Sc2BSi2 (I4/mmm) | PET-OMAD-S (machine-learned potential) | frequency of the lowest Γ-point optical mode (negative values denote imaginary frequencies): -54.25 cm^-1
CaCoNiAs2 (I-4m2), (100) surface, 4.0 Å film | PET-OMat-S (machine-learned potential) | surface energy σ: 0.74 J m-2
Co2YB2C (I4/mmm) | r2SCAN meta-GGA | magnetic moment per atom: 0.00 Bohr magnetons per atom
monoclinic gallium telluride (C2/m), sheet, 3 layers thick | SevenNet-l3i5+D3(BJ) (machine-learned potential) | energy of cleavage: 0.33 J m-2
GeTiO3 (R-3), sheet, 2 layers thick | rVV10 | energy of cleavage: 0.31 J m-2
zinc-blende ZnS | r2SCAN meta-GGA | largest principal effective mass of holes: 0.775 m₀ | VB1–VB2 splitting at the VBM: 0.00 eV [observed: hole mass 0.59 m_e (zincblende, 300 K)]
LaGeSi (P63/mmc) | PET-OMAD-S (machine-learned potential) | isotropic shear modulus μ (Hill approximation): 30.26 GPa | E_Hill: 79.74 GPa | C11: 105.8 GPa | C12: 72.06 GPa | C13: 46.44 GPa | C33: 115.9 GPa
FeNiKF6 (Pmmm) | r2SCAN+U | density: 3.61 g/cm3 | energy above the lowest-energy combination of other phases: 29 meV/atom
Eu(PF6)F (R3) | r2SCAN+rVV10 | density: 4.80 g/cm3 | energy above the lowest-energy combination of other phases: 113 meV/atom | E_coh per atom: 4.59 eV/atom
Rb2Na3C2N7 (Fmmm) | DFT (PBEsol) | density: 2.88 g/cm3
ZrBa3Se5 (P63/mcm) | HSE06 hybrid DFT | computed band-gap energy: 0.00 eV
SnPt2Sc (Fm-3m) | r2SCAN meta-GGA | formation enthalpy: -0.93 eV/atom
InPBr (P-3m1) | r2SCAN+rVV10 | density: 4.18 g/cm3 | energy above the lowest-energy combination of other phases: 105 meV/atom | E_coh per atom: 3.06 eV/atom
Ag2TeBr6 (R-3) | r2SCAN+rVV10 | effective mass of electrons: 2.25 m₀
ordered Hf0.5Zr0.5Se0.5S2.5 (Pm) | HSE06+D3 | formation enthalpy: -1.40 eV/atom
wurtzite CuI (P63mc) | DFT (PBEsol) | effective mass of electrons: 0.15 m₀ [observed: CuI (F-43m): electron mass 0.3 m_e (quoted handbook value)]
lithium niobite (LiNbO2) | DFT (PBEsol) | atomic volume: 9.4 Å³ per atom [observed: volume 9.66 Å³/atom (diffraction)]
PtSiS (P213) | HSE06 hybrid DFT | atomic volume: 16.1 Å³ per atom
BiSb3Te6 (Pm), sheet, 1-layer-thick film | PBE+D3(BJ) | energy of cleavage: 0.45 J m-2
LiFeN (Pmn21) | r2SCAN meta-GGA | density: 3.99 g/cm3 | energy above the lowest-energy combination of other phases: -7 meV/atom | E_coh per atom: 4.10 eV/atom
CsAsS2 (R3m) | HSE06 hybrid DFT | computed band-gap energy: 3.17 eV
TlAg2Sb (P-6m2) | DFT (PBEsol) | electron-phonon-coupling-weighted log-average phonon energy: 5.9 meV | London magnetic penetration depth of the defect-free crystal: 39 nm | ξ0 (clean limit): 1083 nm | twice the first moment of the Eliashberg function α²F(ω): 38 meV²
CaWN2 (P63/mmc) | r2SCAN meta-GGA | density: 9.34 g/cm3 | energy above the lowest-energy combination of other phases: 11 meV/atom | E_coh per atom: 5.99 eV/atom
2H-niobium ditelluride | r2SCAN+rVV10 | atomic volume: 27.4 Å³ per atom [observed: NbTe2 (C2/m): volume 26.20 Å³/atom (diffraction)]
ZnK2O2 (Ibam) | HSE06 hybrid DFT | atomic volume: 16.9 Å³ per atom
PbLiBr3 (Cmcm) | r2SCAN meta-GGA | atomic volume: 26.7 Å³ per atom
Mn2LiAsTe (P4/nmm) | r2SCAN+rVV10 | density: 4.79 g/cm3 | energy above the lowest-energy combination of other phases: 27 meV/atom | E_coh per atom: 3.46 eV/atom
CsAl2F7 (P4/mmm) | r2SCAN meta-GGA | formation enthalpy: -3.68 eV/atom
cubic barium stannate, P = 10 GPa | DFT (PBEsol) | bulk modulus B: 199 GPa [observed: BaSnO3 (Pm-3m) at ambient pressure: bulk modulus 145.87 GPa (ceramic, 298 K, 95% dense, derived from measured E and G)]
CuO, (101) film, about 8 Å thick, with S for the outermost O | PBE+D4 | magnetic moment per atom: 0.05 Bohr magnetons per atom
CsMoAsO6 (P43) | HSE06 hybrid DFT | computed band-gap energy: 3.32 eV
He2MgNiF6 (R-3) | r2SCAN+U | modulus of elasticity in shear: 34 GPa | Young's modulus (Y): 88 GPa